Calculated properties

Formula, Space group, System, Theory, Remark, Result, measured
3R-tantalum disulphide, -, "wavelength: 633, thickness: 10", r²SCAN, -, reflectivity difference ΔR between polarisations at λ = 633 nm 7 points, -
Ga2Ag2SeS3, C2, -, r²SCAN, -, effective mass of electrons 0.17 m₀, -
C7H9Cl4Hg2NO, P-1, "(-111) facet, H-terminated, with H and H beneath", r²SCAN+rVV10, -, outward displacement of the outermost H atoms relative to the slab centre -0.09 Å, -
VSnMg2O6, P1, at 600 K, r²SCAN+U, -, frequency ω at which the normalized cumulative κL of 100 nm grains reaches 50% 95 cm-1; frequency ω at which the normalized cumulative κL of 100 nm grains reaches 90% 309 cm-1, -
double perovskite ScCa2SbO6, -, -, r²SCAN, -, Ca root mean square displacement (1D RMSD) at 0 K 0.048 Å; Sc root mean square displacement (1D RMSD) at 0 K 0.039 Å; Sb root mean square displacement (1D RMSD) at 0 K 0.028 Å; O root mean square displacement (1D RMSD) at 0 K 0.056 Å, -
TiMg2CeN4, Pmn21, -, r²SCAN, -, main component Vzz of the EFG tensor at Ti 4.56 ×10²¹ V/m²; EFG asymmetry parameter η at the Ti site 0.53; magnitude of the Ti quadrupole coupling constant 27.2 MHz; position of the highest-frequency peak in the titanium NQR spectrum 5.66 MHz, -
amorphous Hf0.88Al0.12Ox, -, -, r²SCAN, a learned potential made the glass, εs 18.136, -
Zn2EuSb2, P-3m1, -, rMS-RPBEl, -, net magnetic moment μ 1.39 μB/atom, "saturation moment per atom = 1.44 μB (trigonal CaAl2Si2-type, single crystal, in a saturating field, 2 K, SQUID magnetometry)"
SnSc2YB, P4/mmm, -, r²SCAN, -, Sn 5p PDOS per atom integrated over occupied states 3.4; occupied Sn 5p band centre relative to EF -1.95 eV; B 2p PDOS per atom integrated over occupied states 2.8; occupied B 2p band centre relative to EF -1.40 eV, -
2H-WS2, P63/mmc, "interstitial Li, in the growth that favours it most", r²SCAN+rVV10 with HSE06 band edges, -, ΔEf(q = +1) with the Fermi energy at the VBM -0.09 eV; ΔEf(q = 0) with the Fermi energy at the VBM 1.41 eV, -
Ga2Zn2CaSr, P-3m1, -, r²SCAN, -, interband part of Im ε(ω) at a photon energy of 3 eV 9.4; interband part of Im ε(ω) at a photon energy of 5 eV 4.5, -
Hg0.0625Zn0.9375Te/In0.875Ga0.125As on GaSb(110), -, -, HSE06 + SOC, -, barrier height for holes going from Hg0.0625Zn0.9375Te to In0.875Ga0.125As -0.092 eV; computed band gap Eg of Hg0.0625Zn0.9375Te 1.774 eV; computed band gap Eg of In0.875Ga0.125As 0.177 eV, -
YBO2Se, Cmc21, -, HSE06, doubtful, mh* (harmonic average over directions) 0.698 m₀, -
AlIr2YLa, C2, -, LDA+U+SOC, -, computed band gap Eg 0.00 eV, -
InScMnTe3, Cmcm, -, r²SCAN+rVV10, -, energy above the convex hull 37 meV per atom; E_coh 3.80 eV atom⁻¹; crystallographic density Dx 5.69 g/cm3; spin-orbit-corrected formation energy per atom -0.820 eV atom⁻¹, -
IrCuAl2, Fm-3m, "neutral Ir-on-Cu antisite, 32-atom cell, from the pure elements", PET-OMat-S (machine-learned potential), -, formation energy E_f -1.40 eV, -
SrMg3GeN4, I41/a, -, r²SCAN, -, main component Vzz of the EFG tensor at Sr 7.25 ×10²¹ V/m²; EFG asymmetry parameter η at the Sr site 0.61; magnitude of the Sr quadrupole coupling constant 53.4 MHz; position of the highest-frequency peak in the strontium NQR spectrum 8.63 MHz; main component Vzz of the EFG tensor at Ge 4.35 ×10²¹ V/m²; EFG asymmetry parameter η at the Ge site 0.37, -
Mg2Ga2Se5, P-3m1, electrons, r²SCAN + SOC, "The undoped crystal's own electrons and holes change the coefficient by 10 μV/K or more up to 10¹⁸ per cm³ at 900 K, and the second set's often at heavier doping and lower temperature too. Those values hang on the gap, and on giving electrons and holes the same relaxation time. r2SCAN usually makes a gap too narrow. HSE06 gives these bands a gap of 1.24 eV", highest power factor normalised by the relaxation time at 900 K with a Seebeck coefficient of magnitude no less than 100 microvolts per K 8.3 ×10¹⁰ W/(m K² s), -
Ni5Mn4, I4/mmm, -3% biaxial strain in the (001) plane, GGA-PBEsol, not the ground state, average volume per atom 10.9 Å^3/atom, -
amorphous La2O3, -, Ce on La's site, HSE06, this method failed its lab check; a learned potential made the glass, "σ[ε(+1/0)] over sites, level referenced to the VBM 0.14 eV", -
MnSO3 (manganous sulfite), P21/c, -, r²SCAN+U and HSE06, -, optical permittivity ε_opt 2.94; phonon contribution to the static permittivity 4.28; refractive index 1.72; linear birefringence 0.068; below-gap reflectance 0.069; high-frequency polarizability α∞ 6.35 Å³ per formula unit, -
PuK2As2O6, C2/m, -, r²SCAN, -, saturation magnetic polarisation Js 0.22 T, -
Sc10PdAg3, P63/mmc, -, r²SCAN, -, optical absorption per unit volume of a small spherical particle in water between 400 and 700 nm 21 μm²/μm³; optical absorption per unit volume of a small spherical particle in water between 700 and 1350 nm 5.0 μm²/μm³, -
BeCN2, I-42d, N self-interstitial, r²SCAN with HSE06 band edges, -, (+/0) level relative to the valence band maximum 1.61 eV; (+/0) level's depth below the conduction band minimum 4.20 eV; (0/−) level relative to the valence band maximum 2.00 eV; (0/−) level's depth below the conduction band minimum 3.81 eV; (−/2−) level relative to the valence band maximum 4.22 eV; (−/2−) level's depth below the conduction band minimum 1.59 eV, -
Sc2CuB4O10, P21/c, -, r²SCAN+U, -, largest local spin moment inside an integration sphere 0.71 μB; average spin splitting within 1 eV below the valence band maximum 0.023 eV; avg. spin splitting (CBM to CBM + 1 eV) 0.004 eV; E(best non-AM order) − E(best AM order) 0.1 meV per magnetic atom, -
NiYP2, I-4m2, -, r²SCAN, -, stiffness matrix element C11 224 GPa; stiffness matrix element C12 85.1 GPa; stiffness matrix element C13 77.5 GPa; stiffness matrix element C33 223 GPa; stiffness matrix element C44 102 GPa; stiffness matrix element C66 86.8 GPa, -
Zn4CdS2Te3, R3m, -, SevenNet-l3i5 (machine-learned potential), -, average volume per atom 27.0 Å^3/atom, -
alpha-spodumene (AlLiSi2O6), -, Ti incorporated on the Al sublattice, r²SCAN with HSE06 band edges, -, (+/0) level relative to the valence band maximum 4.13 eV; (+/0) level's depth below the conduction band minimum 3.41 eV; (0/−) level relative to the valence band maximum 6.19 eV; (0/−) level's depth below the conduction band minimum 1.35 eV; (−/3−) level relative to the valence band maximum 6.99 eV, -
CrB, Pnma, -, r²SCAN, -, main component Vzz of the EFG tensor at Cr 1.33 ×10²¹ V/m²; EFG asymmetry parameter η at the Cr site 0.69; magnitude of the Cr quadrupole coupling constant 4.84 MHz; position of the highest-frequency peak in the chromium NQR spectrum 2.60 MHz; main component Vzz of the EFG tensor at B 0.12 ×10²¹ V/m²; EFG asymmetry parameter η at the B site 0.56, -
Bi2LaRb3Te6, C2/m, -, r²SCAN+rVV10, -, energy above the convex hull 7 meV per atom; E_coh 3.30 eV atom⁻¹; crystallographic density Dx 5.59 g/cm3; spin-orbit-corrected formation energy per atom -1.013 eV atom⁻¹, -
BiCa2Sr2SbO, I4mm, -, r²SCAN+rVV10 and r²SCAN, signs depend on the cell's orientation, piezo constant e15 0.00 C/m²; piezo constant e31 -0.04 C/m²; piezo constant e33 0.37 C/m², -
GaLiRbCsH6, P3m1, -, GGA-PBEsol, -, average volume per atom 14.7 Å^3/atom, -